Computed values

Cs$_2$Mn$_3$S$_4$ (Ibam, #72) / r2SCAN+rVV10 / C$_{44}$ 22.2 GPa / C$_{55}$ 19.4 GPa / C$_{66}$ 21.5 GPa
PdPt$_4$S$_8$ (R$\bar{3}$m, #166) / r2SCAN / CIELAB lightness 70 / color coordinate a* -1 / b* -2 / chroma (C*$_{ab}$) 2
Sr$_3$P$_4$ (Fdd2, #43) / r2SCAN with spin–orbit coupling (remark: The undoped crystal's own electrons and holes change the coefficient by 10 μV/K or more up to 10¹⁸ per cm³ at 900 K, and the second set's often at heavier doping and lower temperature too. Those values hang on the gap, and on giving electrons and holes the same relaxation time. r2SCAN usually makes a gap too narrow. HSE06 gives these bands a gap of 1.49 eV) / σ/τ (undoped, 600 K) 0.00028 ×10¹⁸ per Ω m s / σ/τ (undoped, 900 K) 0.017 ×10¹⁸ per Ω m s
MnP-type PdSi (Pnma, #62), uniaxially strained by -1.2% along [001] / PET-OMat-S (machine-learned potential) / cell volume per atom 15.0 Å³ per atom [measured: unstrained PdSi (Pnma): volume = 14.51 Å³/atom (diffraction)]
VCdBr$_4$ (C2/m, #12), 120° spiral magnetic order / PBEsol+U / magnetic moment per atom 0.00 μ_B/atom
(N$_2$Se$_2$S)(CF$_3$SO$_3$) (P2$_1$/c, #14) / HSE06+D3 / calculated E$_g$^dir 2.07 eV / density ρ 3.03 g/cc / energy above the lowest-energy combination of other phases 298 meV/atom
Sr$_4$IrO$_6$ (R$\bar{3}$c, #167), vanadium on the Ir site, substituted fraction x = 1/4 / r2SCAN / net μ$_{spin}$ per cell 2 μ_B / largest single-site spin moment (m$_{max}$) 0.457 μ_B
TlCdFBr$_2$ (P2$_1$/m, #11) / HSE06 / calculated minimum direct band gap 4.250 eV
Ag$_8$Zn$_4$Bi (I4/mmm, #139) / r2SCAN / ħω_p (intraband, unscreened) 4.99 eV / lowest principal unscreened plasma frequency 4.94 eV / position of the lowest plasmon resonance 9.17 eV / plasmonic quality factor −ε$_1$/ε$_2$ at 633 nm 0.27 / solar absorptance at zero transmittance 31 % / daylight transmittance of a 10 nm film 17 %
V$_6$IrSi (211) surface (F4$_1$32, #210) / r2SCAN / WF 4.18 eV
TaNb$_2$SnC$_2$ (10$\bar{1}$0) surface (P6$_3$/mmc, #194) / r2SCAN / surface energy per unit area 1.68 J m-2
amorphous Ge0.9Sm0.1O1.95 on GaN / r2SCAN with hybrid band edges (remark: a learned potential made the glass; this method failed a lab check: barrier for electrons; 4f levels left out) / conduction-band edge of Ge$_{0.9}$Sm$_{0.1}$O$_{1.95}$ above that of GaN 1.021 eV